DFT results

Calculations on triclinic Hg$_{5}$GaP$_{2}$O (No. 2) with r2SCAN+rVV10 yield a calculated energy band gap of 0.00 eV.
Calculations on dravite tourmaline NaMg$_{3}$Al$_{6}$Si$_{6}$O$_{18}$(BO$_{3}$)$_{3}$(OH)$_{4}$ with hybrid DFT (HSE06) yield a calculated E$_{g}$^dir of 7.01 eV and a calculated fundamental gap including spin–orbit effects of 6.80 eV.
Calculations on the (Zn$_{Al}$–S$_{N}$) defect complex in wurtzite AlN (No. 186) with DFT (r2SCAN) yield an association energy ((S$_{N}$–Zn$_{Al}$)$^{+1}$ formed from S$_{N}^{+1}$ + Zn$_{Al}^{0}$, positive if bound) of 0.52 eV and an association energy ((S$_{N}$–Zn$_{Al}$)$^{0}$ formed from S$_{N}^{+1}$ + Zn$_{Al}^{-1}$, positive if bound) of 1.06 eV.
With DFT (r2SCAN), we obtain for marcasite-type RuTe$_{2}$ (No. 58) a mean atomic volume of 23.1 Å³/atom. Measurements on it find a volume of 22.66 Å³/atom (diffraction).